* ScCr6Si6 (P6/mmm): r2SCAN mean atomic volume 12.8 Å3/atom
* TaAu (P4/nmm, No. 129): r2SCAN mean atomic volume 17.6 Å3/atom
* rutile SnO2 (P42/mnm, No. 136), -0.8% uniaxial strain along [110]: LAK mean atomic volume 12.2 Å3/atom; vs measured: unstrained SnO2 (P42/mnm): volume = 11.91 Å³/atom (diffraction)
* Hf2TeOH2Br2 (Pm, No. 6): rev-vdW-DF2 mean atomic volume 19.2 Å3/atom
* Tl6Br3ClF2 (C2/m, No. 12): r²SCAN+rVV10 mean atomic volume 29.2 Å3/atom
* MnAuF6 (R-3, No. 148): PBEsol mean atomic volume 13.1 Å3/atom
* Ga3BN3P (P3m1, No. 156): PBEsol mean atomic volume 11.5 Å3/atom
* LiLaSn3Te5 (R3m, No. 160): r2SCAN mean atomic volume 32.9 Å3/atom